Simulation summary

crystal	symmetry	case	method	result	observed
CaAu6Zn6	Immm	-	r2SCAN	mean Bader basin volume (Ca) 12.7 Å³; mean Bader basin volume (Au) 21.8 Å³; mean Bader basin volume (Zn) 12.2 Å³	-
Ag16PbMg7Ge8Se32	P-4	-	HSE06	net magnetic moment 0.00 μB per atom	-
FeCoAs	F-43m	-	r2SCAN	net magnetic moment 1.33 μB per atom	-
zircon-type HoVO4	-	single point on the r2SCAN geometry	RPA	bulk modulus 144 GPa	bulk modulus 143 GPa (powder, high-pressure X-ray diffraction in argon)